## Ba2AuSb in Fm-3m
r2SCAN+rVV10 shifted to the HSE06 gap results
n_∞: 3.91
ε_inf: 15.3
index of refraction at 589 nm: 3.15
direct optical absorption onset E_onset at 1 μm⁻¹: 1.34 eV
computed optical absorption onset relative to E_g: 0.38 eV
direct optical absorption onset E_onset at 10 μm⁻¹: 1.36 eV

## ScTi2O5 in Cc
r2SCAN+U shifted to the HSE06 gap results
n_∞: 2.39
ε_inf: 5.69
index of refraction at 589 nm: 2.33
long-wavelength refractive-index anisotropy: 0.138
589 nm birefringence: 0.985
direct optical absorption onset E_onset at 1 μm⁻¹: 1.56 eV

## HgGe2S4 in I4/m
r2SCAN+rVV10 shifted to the HSE06 gap results
n_∞: 2.32
ε_inf: 5.40
index of refraction at 589 nm: 2.53
long-wavelength refractive-index anisotropy: 0.214
589 nm birefringence: 0.382
direct optical absorption onset E_onset at 1 μm⁻¹: 2.10 eV

## NaAg2AlF8 (sodium silver aluminum fluoride) in C2/m
r2SCAN shifted to the HSE06 gap results
n_∞: 1.61
ε_inf: 2.58
index of refraction at 589 nm: 1.67
long-wavelength refractive-index anisotropy: 0.225
589 nm birefringence: 0.273
Abbe's number: 8.2

## LiPaBr4 in C2/m
r2SCAN+rVV10 shifted to the HSE06 gap results
n_∞: 2.23
ε_inf: 4.98
long-wavelength refractive-index anisotropy: 0.652
589 nm birefringence: 1.098
direct optical absorption onset E_onset at 1 μm⁻¹: 0.92 eV

## CsNd(SeO3)2 in C2/c
r2SCAN shifted to the HSE06 gap results
n_∞: 1.81
ε_inf: 3.28
index of refraction at 589 nm: 1.84
long-wavelength refractive-index anisotropy: 0.098
589 nm birefringence: 0.106
Abbe's number: 39

## NiSn(PO4)2 in P2_1/m
r2SCAN+U shifted to the HSE06 gap results
n_∞: 1.73
ε_inf: 2.98
index of refraction at 589 nm: 1.75
long-wavelength refractive-index anisotropy: 0.027
589 nm birefringence: 0.028
Abbe's number: 54

## β-manganese monoselenide
r2SCAN shifted to the HSE06 gap results
n_∞: 2.35
ε_inf: 5.52
index of refraction at 589 nm: 2.49
Abbe's number: 12
direct optical absorption onset E_onset at 1 μm⁻¹: 3.58 eV
computed optical absorption onset relative to E_g: 0.32 eV
lab value: MnSe (Fm-3m): refractive index = 2.83 (extrapolated to infinite wavelength); MnSe (α, Fm-3m): electronic permittivity = 8 (between 0.1 and 1.0 eV, infrared reflectivity dispersion analysis)

## Rb3AcPu2O9 (rubidium actinium plutonium oxide) in P-3m1
r2SCAN shifted to the HSE06 gap results
n_∞: 2.13
ε_inf: 4.52
index of refraction at 589 nm: 2.23
long-wavelength refractive-index anisotropy: 0.033
589 nm birefringence: 0.052
direct optical absorption onset E_onset at 1 μm⁻¹: 2.58 eV

## La3Ga2AlO9 in P-3m1
r2SCAN shifted to the HSE06 gap results
n_∞: 2.08
ε_inf: 4.31
index of refraction at 589 nm: 2.12
long-wavelength refractive-index anisotropy: 0.000
589 nm birefringence: 0.000
Abbe's number: 39

## BaPuO2N in P4/mmm
r2SCAN shifted to the HSE06 gap results
n_∞: 2.43
ε_inf: 5.91
index of refraction at 589 nm: 2.57
long-wavelength refractive-index anisotropy: 0.626
589 nm birefringence: 0.748
direct optical absorption onset E_onset at 1 μm⁻¹: 2.97 eV

## matlockite-type SrBrF in P4/nmm
r2SCAN shifted to the HSE06 gap results
n_∞: 1.75
ε_inf: 3.07
index of refraction at 589 nm: 1.78
long-wavelength refractive-index anisotropy: 0.026
589 nm birefringence: 0.027
Abbe's number: 45
lab value: refractive index = 1.728 (powder, at 589 nm, in the basal plane, grain immersion in white light)

## SrCoAs2O7 in P2_1/c
r2SCAN+U shifted to the HSE06 gap results
n_∞: 1.76
ε_inf: 3.09
index of refraction at 589 nm: 1.78
long-wavelength refractive-index anisotropy: 0.024
589 nm birefringence: 0.025
Abbe's number: 44

## dilithium oxalate in P2_1/c
r2SCAN shifted to the HSE06 gap results
n_∞: 1.62
ε_inf: 2.63
index of refraction at 589 nm: 1.64
long-wavelength refractive-index anisotropy: 0.308
589 nm birefringence: 0.327
Abbe's number: 48

## GdScV2O8 (gadolinium scandium vanadium oxide) in I-4m2
r2SCAN shifted to the HSE06 gap results
n_∞: 2.11
ε_inf: 4.43
index of refraction at 589 nm: 2.17
long-wavelength refractive-index anisotropy: 0.173
589 nm birefringence: 0.189
Abbe's number: 26

## Cu2AuF8 (copper gold fluoride) in C2/m
r2SCAN+rVV10 shifted to the HSE06 gap results
n_∞: 2.81
ε_inf: 7.92
index of refraction at 589 nm: 1.86
long-wavelength refractive-index anisotropy: 2.300
589 nm birefringence: 0.472
direct optical absorption onset E_onset at 1 μm⁻¹: 0.69 eV

## Li2MnSnS4 (lithium manganese tin sulfide) in Pc
r2SCAN shifted to the HSE06 gap results
n_∞: 2.15
ε_inf: 4.62
index of refraction at 589 nm: 2.25
long-wavelength refractive-index anisotropy: 0.031
589 nm birefringence: 0.042
Abbe's number: 15

## Lu2PoO2 in I4/mmm
r2SCAN shifted to the HSE06 gap with spin–orbit coupling results
n_∞: 2.83
ε_inf: 8.03
index of refraction at 589 nm: 3.11
long-wavelength refractive-index anisotropy: 0.462
589 nm birefringence: 0.635
direct optical absorption onset E_onset at 1 μm⁻¹: 1.47 eV

## MnFe3Cr2(PO4)6 in P1
r2SCAN+U shifted to the HSE06 gap results
n_∞: 1.81
ε_inf: 3.29
index of refraction at 589 nm: 1.86
long-wavelength refractive-index anisotropy: 0.043
589 nm birefringence: 0.046
Abbe's number: 24

## LiAg5F8 (lithium silver fluoride) in C2
r2SCAN shifted to the HSE06 gap results
n_∞: 2.54
ε_inf: 6.45
long-wavelength refractive-index anisotropy: 0.840
589 nm birefringence: 0.487
direct optical absorption onset E_onset at 1 μm⁻¹: 1.54 eV

## CaFe4(PO4)4 in P-1
r2SCAN+U shifted to the HSE06 gap results
n_∞: 1.73
ε_inf: 2.98
index of refraction at 589 nm: 1.77
long-wavelength refractive-index anisotropy: 0.059
589 nm birefringence: 0.070
direct optical absorption onset E_onset at 1 μm⁻¹: 2.76 eV

## K2Y2ZrSe6 (potassium yttrium zirconium selenide) in C2/m
r2SCAN+rVV10 shifted to the HSE06 gap results
n_∞: 2.39
ε_inf: 5.72
index of refraction at 589 nm: 2.63
long-wavelength refractive-index anisotropy: 0.217
589 nm birefringence: 0.347
direct optical absorption onset E_onset at 1 μm⁻¹: 2.86 eV

## Cs3Pb2P7O21 in P-1
r2SCAN shifted to the HSE06 gap with spin–orbit coupling results
n_∞: 1.66
ε_inf: 2.75
index of refraction at 589 nm: 1.68
long-wavelength refractive-index anisotropy: 0.015
589 nm birefringence: 0.016
Abbe's number: 49

## PdSe2S4Br2 in P-1
r2SCAN+rVV10 shifted to the HSE06 gap results
n_∞: 2.57
ε_inf: 6.60
index of refraction at 589 nm: 2.87
long-wavelength refractive-index anisotropy: 0.549
589 nm birefringence: 0.698
direct optical absorption onset E_onset at 1 μm⁻¹: 2.33 eV